orthorhombic Ge1 Ni2 Sc2 (space group Immm) was studied in optB88-vdW, where its D(E) averaged from about 0.2 eV below to about 0.2 eV above E$_{F}$ equals 0.805 states/eV per atom.
rhombohedral Au2 Li1 Zn4 (space group R$\bar{3}$m) was studied in GGA-PBEsol, where its D(E) averaged from about 0.2 eV below to about 0.2 eV above E$_{F}$ equals 0.280 states/eV per atom, its Voigt–Reuss–Hill shear modulus equals 18.22 GPa, its E$_{VRH}$ equals 51.40 GPa, its second-order elastic constant C$_{11}$ equals 144.6 GPa, its second-order elastic constant C$_{12}$ equals 94.63 GPa and its second-order elastic constant C$_{13}$ equals 64.25 GPa.
4H-Ag (space group P63/mmc) (+2% biaxial strain in the (0001) plane, other dimensions held) was studied in HSE, where its D(E) averaged from about 0.2 eV below to about 0.2 eV above E$_{F}$ equals 0.247 states/eV per atom, its average band velocity magnitude at E$_{F}$ equals 14.72 10⁵ m/s and its average in-plane normal stress (+ tensile, − compressive) equals 3.729 GPa.
The (100) surface of ZrTiTe3 (space group P21/m) (13.5 Å film) was studied in r²SCAN, where its D(E) averaged from about 0.2 eV below to about 0.2 eV above E$_{F}$ equals 0.761 states/eV per atom.
Ti2Rh3 (space group I4/mmm) was studied in rev-vdW-DF2, where its D(E) averaged from about 0.2 eV below to about 0.2 eV above E$_{F}$ equals 0.708 states/eV per atom.
Ni3S4 (space group C2/m) (on the lattice of Ni3Se4) was studied in revTPSS, where its D(E) averaged from about 0.2 eV below to about 0.2 eV above E$_{F}$ equals 0.705 states/eV per atom.
Within r2SCAN+D3(BJ), tetragonal Al4 Rh1 Ru3 (space group I4/mmm) is found to have a D(E) averaged from about 0.2 eV below to about 0.2 eV above E$_{F}$ of 0.534 states/eV per atom.
tetragonal Au2 Cu1 P1 (space group P4/mmm) was studied in HSE, where its D(E) averaged from about 0.2 eV below to about 0.2 eV above E$_{F}$ equals 0.338 states/eV per atom.
A (100)-oriented slab of Ni1 Si2 Ti1 (about 11 Å thick (on the ordered crystal's own axes)) was studied in rev-vdW-DF2, where its D(E) averaged from about 0.2 eV below to about 0.2 eV above E$_{F}$ equals 0.762 states/eV per atom.
Within GGA-PBEsol, rhombohedral Bi2 Ca1 Hg2 Na2 (space group R$\bar{3}$m) is found to have a D(E) averaged from about 0.2 eV below to about 0.2 eV above E$_{F}$ of 0.344 states/eV per atom.
cubic Heusler Mn$_{3}$Ge was studied in DFT-LDA, where its D(E) averaged from about 0.2 eV below to about 0.2 eV above E$_{F}$ equals 1.145 states/eV per atom, its average band velocity magnitude at E$_{F}$ equals 1.756 10⁵ m/s, its near-E$_{F}$ spin polarization equals 55.89 % and its maximum atom-resolved spin moment equals 2.059 Bohr magnetons. When Mn3Ge (hexagonal, breathing kagome, P63/mmc) is measured, the ordered moment is 2.2 μB (for Mn, 10 K, polarized neutron diffraction).
Within rev-vdW-DF2, tetragonal Au2 Cu1 Y1 (space group I4/mmm) (on the lattice of YPtAu2) is found to have a D(E) averaged from about 0.2 eV below to about 0.2 eV above E$_{F}$ of 0.544 states/eV per atom and an average band velocity magnitude at E$_{F}$ of 4.669 10⁵ m/s.
rhombohedral In1 N1 Ti2 (space group R3m) was studied in PBEsol+SOC, where its D(E) averaged from about 0.2 eV below to about 0.2 eV above E$_{F}$ equals 0.587 states/eV per atom and its average band velocity magnitude at E$_{F}$ equals 2.564 10⁵ m/s.
tetragonal Au1 Ir5 (space group P4/mmm) was studied in HSE, where its D(E) averaged from about 0.2 eV below to about 0.2 eV above E$_{F}$ equals 0.672 states/eV per atom, its Voigt–Reuss–Hill shear modulus equals 159.3 GPa, its E$_{VRH}$ equals 410.3 GPa, its second-order elastic constant C$_{11}$ equals 611.4 GPa, its second-order elastic constant C$_{12}$ equals 176.8 GPa and its second-order elastic constant C$_{13}$ equals 227.1 GPa.
monoclinic In1 Ni3 Sn3 (space group Cm) was studied in v2-sregTM, where its D(E) averaged from about 0.2 eV below to about 0.2 eV above E$_{F}$ equals 0.468 states/eV per atom.
Within GGA-PBEsol, hexagonal Al1 Ga2 Y6(10$\bar{1}$0) surface (space group P$\bar{6}$2m) (6.7 Å film) is found to have a D(E) averaged from about 0.2 eV below to about 0.2 eV above E$_{F}$ of 1.447 states/eV per atom.
Within WC, trigonal Au2 Cr1 O2 (space group P$\bar{3}$m1) (+0.5% biaxial strain in the (0001) plane) (remark: doubtful) is found to have a D(E) averaged from about 0.2 eV below to about 0.2 eV above E$_{F}$ of 0.466 states/eV per atom.
Within r²SCAN, HgPbMg2Te4 (space group C2/m) is found to have a D(E) averaged from about 0.2 eV below to about 0.2 eV above E$_{F}$ of 0.192 states/eV per atom.
tetragonal Cu1 Mo2 (space group I4/mmm) (on the lattice of Mo2Al) was studied in DFT-LDA, where its D(E) averaged from about 0.2 eV below to about 0.2 eV above E$_{F}$ equals 1.017 states/eV per atom and its average band velocity magnitude at E$_{F}$ equals 3.082 10⁵ m/s.
tetragonal Pd2 W3 (space group I4/mmm) (+3% biaxial strain in the (110) plane, other dimensions held) was studied in DFT-LDA, where its D(E) averaged from about 0.2 eV below to about 0.2 eV above E$_{F}$ equals 0.795 states/eV per atom.
monoclinic Ag1 Au1 Pt2 (space group P2/m) (+2% biaxial strain in the (001) plane, other dimensions held) was studied in GGA-PBEsol, where its D(E) averaged from about 0.2 eV below to about 0.2 eV above E$_{F}$ equals 0.550 states/eV per atom, its average band velocity magnitude at E$_{F}$ equals 5.633 10⁵ m/s, its energy relative to the unstrained structure equals 18.60 meV/atom and its average in-plane normal stress (+ tensile, − compressive) equals 8.790 GPa.
trigonal As1 Ga1 In1 Sb1 (space group P3m1) was studied in WC, where its D(E) averaged from about 0.2 eV below to about 0.2 eV above E$_{F}$ equals 0.111 states/eV per atom.
Within HSE12s, tetragonal Hf3 Pd2 Ti1 (space group P4mm) (-0.8% biaxial strain in the (001) plane) is found to have a D(E) averaged from about 0.2 eV below to about 0.2 eV above E$_{F}$ of 0.560 states/eV per atom, an energy relative to the unstrained structure of 1.210 meV/atom and an average in-plane normal stress (+ tensile, − compressive) of -1.452 GPa.
A (001)-oriented slab of Se4 Zr3 (about 12 Å thick, with Te for the outermost Se) was studied in HSE, where its D(E) averaged from about 0.2 eV below to about 0.2 eV above E$_{F}$ equals 0.264 states/eV per atom.